Calculated properties

With optB86b-vdW, we obtain for ZrW2O8 [P213] a volume of 18 Å³ per atom. Experimentally, ZrW2O8 (P213) has a volume of 17.44 Å³/atom (diffraction).

Calculations on the cubic ZnS(110)/cubic BaO(100) heterointerface with r2SCAN+rVV10 with HSE06 band edges yield a valence offset (film less substrate) of -0.747 eV and a conduction offset (film less substrate) of -0.570 eV.